With r2SCAN, we obtain for CrNiP [P-62m, hexagonal] (remark: metallic, and in good metals electrons carry most of the heat) a ratio of bulk to shear moduli (K/G) of 1.77, a longitudinal sound velocity of 6.62 km/s, a transverse sound velocity of 3.76 km/s, an average sound velocity of 4.18 km/s, a θD of 544 K and a minimum lattice thermal conductivity of 1.5 W m-1 K-1. Calculations on TlCl2 [I41/a, tetragonal] with r²SCAN+rVV10 yield a ratio of bulk to shear moduli (K/G) of 4.07, a longitudinal sound velocity of 2.30 km/s, a transverse sound velocity of 0.99 km/s, an average sound velocity of 1.12 km/s, a θD of 106 K and a minimum lattice thermal conductivity of 0.24 W m-1 K-1. With r2SCAN, we obtain for Rh5Ir3 [P4/mmm, tetragonal] (remark: metallic, and in good metals electrons carry most of the heat) a ratio of bulk to shear moduli (K/G) of 1.67, a longitudinal sound velocity of 5.91 km/s, a transverse sound velocity of 3.41 km/s, an average sound velocity of 3.79 km/s, a θD of 469 K and a minimum lattice thermal conductivity of 1.2 W m-1 K-1. With r2SCAN, we obtain for HfNiRhIn [F-43m, cubic] (remark: metallic, and in good metals electrons carry most of the heat) a ratio of bulk to shear moduli (K/G) of 3.09, a longitudinal sound velocity of 4.59 km/s, a transverse sound velocity of 2.18 km/s, an average sound velocity of 2.45 km/s, a θD of 290 K and a minimum lattice thermal conductivity of 0.78 W m-1 K-1. With r2SCAN, we obtain for Y2PtGe [P21/m, monoclinic] (remark: metallic, and in good metals electrons carry most of the heat) a ratio of bulk to shear moduli (K/G) of 2.01, a longitudinal sound velocity of 4.43 km/s, a transverse sound velocity of 2.42 km/s, an average sound velocity of 2.70 km/s, a θD of 284 K and a minimum lattice thermal conductivity of 0.64 W m-1 K-1. Calculations on CrPd6Zn [P4/mmm] with r2SCAN (remark: metallic, and in good metals electrons carry most of the heat) yield a ratio of bulk to shear moduli (K/G) of 3.13, a longitudinal sound velocity of 4.74 km/s, a transverse sound velocity of 2.24 km/s, an average sound velocity of 2.52 km/s, a θD of 307 K and a minimum lattice thermal conductivity of 0.86 W m-1 K-1. With r2SCAN, we obtain for Cs3Re2SF10 [I4/mmm, tetragonal] a ratio of bulk to shear moduli (K/G) of 2.98, a longitudinal sound velocity of 2.33 km/s, a transverse sound velocity of 1.12 km/s, an average sound velocity of 1.26 km/s, a θD of 135 K and a minimum lattice thermal conductivity of 0.33 W m-1 K-1. Calculations on CaLaTi2O6 [Pc, monoclinic] with r²SCAN+U yield a ratio of bulk to shear moduli (K/G) of 2.11, a longitudinal sound velocity of 7.53 km/s, a transverse sound velocity of 4.06 km/s, an average sound velocity of 4.53 km/s, a θD of 591 K and a minimum lattice thermal conductivity of 1.7 W m-1 K-1. Calculations on BaAg2Se2 [C2/c, monoclinic] with r²SCAN+rVV10 yield a ratio of bulk to shear moduli (K/G) of 3.83, a longitudinal sound velocity of 3.10 km/s, a transverse sound velocity of 1.37 km/s, an average sound velocity of 1.54 km/s, a θD of 151 K and a minimum lattice thermal conductivity of 0.35 W m-1 K-1. With r2SCAN, we obtain for YZnAsO [P4/nmm, tetragonal] a ratio of bulk to shear moduli (K/G) of 2.13, a longitudinal sound velocity of 4.77 km/s, a transverse sound velocity of 2.56 km/s, an average sound velocity of 2.86 km/s, a θD of 330 K and a minimum lattice thermal conductivity of 0.83 W m-1 K-1. Calculations on Zr3Te [I-4] with r2SCAN (remark: metallic, and in good metals electrons carry most of the heat) yield a ratio of bulk to shear moduli (K/G) of 2.62, a longitudinal sound velocity of 4.81 km/s, a transverse sound velocity of 2.42 km/s, an average sound velocity of 2.71 km/s, a θD of 284 K and a minimum lattice thermal conductivity of 0.66 W m-1 K-1. Calculations on SrCaMgP2 [Cmc21] with r²SCAN+rVV10 yield a ratio of bulk to shear moduli (K/G) of 1.47, a longitudinal sound velocity of 5.76 km/s, a transverse sound velocity of 3.44 km/s, an average sound velocity of 3.81 km/s, a θD of 390 K and a minimum lattice thermal conductivity of 0.83 W m-1 K-1. With r2SCAN, we obtain for Y6MgSn2S14 [P3, trigonal] a ratio of bulk to shear moduli (K/G) of 1.99, a longitudinal sound velocity of 5.12 km/s, a transverse sound velocity of 2.81 km/s, an average sound velocity of 3.13 km/s, a θD of 332 K and a minimum lattice thermal conductivity of 0.76 W m-1 K-1. With r2SCAN, we obtain for MgAgAu2Zn2 [P-3m1] (remark: metallic, and in good metals electrons carry most of the heat) a ratio of bulk to shear moduli (K/G) of 2.89, a longitudinal sound velocity of 3.70 km/s, a transverse sound velocity of 1.80 km/s, an average sound velocity of 2.02 km/s, a θD of 237 K and a minimum lattice thermal conductivity of 0.63 W m-1 K-1. With r²SCAN+U, we obtain for FeOF [Pnma] a ratio of bulk to shear moduli (K/G) of 2.69, a longitudinal sound velocity of 6.09 km/s, a transverse sound velocity of 3.04 km/s, an average sound velocity of 3.41 km/s, a θD of 443 K and a minimum lattice thermal conductivity of 1.3 W m-1 K-1. With r2SCAN, we obtain for YCu2ZnGa [Imm2, orthorhombic] (remark: metallic, and in good metals electrons carry most of the heat) a ratio of bulk to shear moduli (K/G) of 5.88, a longitudinal sound velocity of 4.15 km/s, a transverse sound velocity of 1.54 km/s, an average sound velocity of 1.75 km/s, a θD of 204 K and a minimum lattice thermal conductivity of 0.61 W m-1 K-1. Calculations on ordered Mg0.5Zn0.5Te [R3m, rhombohedral] with r²SCAN+rVV10 yield a ratio of bulk to shear moduli (K/G) of 2.53, a longitudinal sound velocity of 3.80 km/s, a transverse sound velocity of 1.94 km/s, an average sound velocity of 2.17 km/s, a θD of 206 K and a minimum lattice thermal conductivity of 0.44 W m-1 K-1. With r2SCAN, we obtain for filled skutterudite LaOs4As12 (remark: metallic, and in good metals electrons carry most of the heat) a ratio of bulk to shear moduli (K/G) of 1.60, a longitudinal sound velocity of 5.29 km/s, a transverse sound velocity of 3.09 km/s, an average sound velocity of 3.42 km/s, a θD of 385 K and a minimum lattice thermal conductivity of 0.91 W m-1 K-1. In the lab, it shows a Debye temperature of 377 K (filled skutterudite, body-centred cubic, single crystal, calorimetric, relaxation calorimetry). With r²SCAN+rVV10, we obtain for Y4RhTeSe2 [P2/m] (remark: metallic, and in good metals electrons carry most of the heat) a ratio of bulk to shear moduli (K/G) of 1.96, a longitudinal sound velocity of 4.40 km/s, a transverse sound velocity of 2.42 km/s, an average sound velocity of 2.70 km/s, a θD of 274 K and a minimum lattice thermal conductivity of 0.60 W m-1 K-1. With r2SCAN, we obtain for Mn2RhAu6 [C2/m, monoclinic] (remark: metallic, and in good metals electrons carry most of the heat) a ratio of bulk to shear moduli (K/G) of 3.55, a longitudinal sound velocity of 3.60 km/s, a transverse sound velocity of 1.63 km/s, an average sound velocity of 1.84 km/s, a θD of 215 K and a minimum lattice thermal conductivity of 0.59 W m-1 K-1. Calculations on GeSi2O6 [C2/c] with r2SCAN yield a ratio of bulk to shear moduli (K/G) of 0.98, a longitudinal sound velocity of 4.45 km/s, a transverse sound velocity of 2.93 km/s, an average sound velocity of 3.20 km/s, a θD of 396 K and a minimum lattice thermal conductivity of 0.99 W m-1 K-1. With r2SCAN, we obtain for Ca4Ta2O9 [P-3c1, trigonal] a ratio of bulk to shear moduli (K/G) of 2.27, a longitudinal sound velocity of 6.10 km/s, a transverse sound velocity of 3.21 km/s, an average sound velocity of 3.59 km/s, a θD of 450 K and a minimum lattice thermal conductivity of 1.2 W m-1 K-1. Calculations on Pd6ZnSb2 [P-62m, hexagonal] with r2SCAN (remark: metallic, and in good metals electrons carry most of the heat) yield a ratio of bulk to shear moduli (K/G) of 4.71, a longitudinal sound velocity of 4.07 km/s, a transverse sound velocity of 1.66 km/s, an average sound velocity of 1.87 km/s, a θD of 219 K and a minimum lattice thermal conductivity of 0.64 W m-1 K-1. With r2SCAN, we obtain for barium selenate (BaSeO4) [P21/c, monoclinic] a ratio of bulk to shear moduli (K/G) of 2.21, a longitudinal sound velocity of 4.23 km/s, a transverse sound velocity of 2.25 km/s, an average sound velocity of 2.51 km/s, a θD of 293 K and a minimum lattice thermal conductivity of 0.75 W m-1 K-1. With r²SCAN+rVV10, we obtain for TlC6OF5 [P-1, triclinic] a ratio of bulk to shear moduli (K/G) of 2.68, a longitudinal sound velocity of 2.61 km/s, a transverse sound velocity of 1.31 km/s, an average sound velocity of 1.46 km/s, a θD of 187 K and a minimum lattice thermal conductivity of 0.53 W m-1 K-1. Calculations on ScHfPd6 [P4/mmm, tetragonal] with r2SCAN (remark: metallic, and in good metals electrons carry most of the heat) yield a ratio of bulk to shear moduli (K/G) of 2.12, a longitudinal sound velocity of 5.03 km/s, a transverse sound velocity of 2.70 km/s, an average sound velocity of 3.02 km/s, a θD of 359 K and a minimum lattice thermal conductivity of 0.93 W m-1 K-1. Calculations on Ba3TlBr [P21/m] with r²SCAN+rVV10 (remark: metallic, and in good metals electrons carry most of the heat) yield a ratio of bulk to shear moduli (K/G) of 1.93, a longitudinal sound velocity of 2.28 km/s, a transverse sound velocity of 1.26 km/s, an average sound velocity of 1.40 km/s, a θD of 119 K and a minimum lattice thermal conductivity of 0.22 W m-1 K-1. With r2SCAN, we obtain for Sr2NiAuAs2 [P-6m2, hexagonal] (remark: metallic, and in good metals electrons carry most of the heat) a ratio of bulk to shear moduli (K/G) of 1.92, a longitudinal sound velocity of 4.08 km/s, a transverse sound velocity of 2.26 km/s, an average sound velocity of 2.52 km/s, a θD of 262 K and a minimum lattice thermal conductivity of 0.59 W m-1 K-1. Calculations on LiCaAl3N4 [I41/a] with r2SCAN yield a ratio of bulk to shear moduli (K/G) of 1.54, a longitudinal sound velocity of 8.97 km/s, a transverse sound velocity of 5.29 km/s, an average sound velocity of 5.86 km/s, a θD of 783 K and a minimum lattice thermal conductivity of 2.2 W m-1 K-1. With r2SCAN, we obtain for ScMgMo [P4/nmm, tetragonal] (remark: metallic, and in good metals electrons carry most of the heat) a ratio of bulk to shear moduli (K/G) of 1.57, a longitudinal sound velocity of 5.51 km/s, a transverse sound velocity of 3.24 km/s, an average sound velocity of 3.59 km/s, a θD of 391 K and a minimum lattice thermal conductivity of 0.90 W m-1 K-1. With r2SCAN, we obtain for ordered Ba0.5Sr0.5Si2 [Pnma, orthorhombic] a ratio of bulk to shear moduli (K/G) of 1.90, a longitudinal sound velocity of 4.02 km/s, a transverse sound velocity of 2.24 km/s, an average sound velocity of 2.49 km/s, a θD of 243 K and a minimum lattice thermal conductivity of 0.51 W m-1 K-1. With r2SCAN, we obtain for ZrTaAs [Pnma] (remark: metallic, and in good metals electrons carry most of the heat) a ratio of bulk to shear moduli (K/G) of 1.84, a longitudinal sound velocity of 5.32 km/s, a transverse sound velocity of 2.99 km/s, an average sound velocity of 3.32 km/s, a θD of 376 K and a minimum lattice thermal conductivity of 0.91 W m-1 K-1.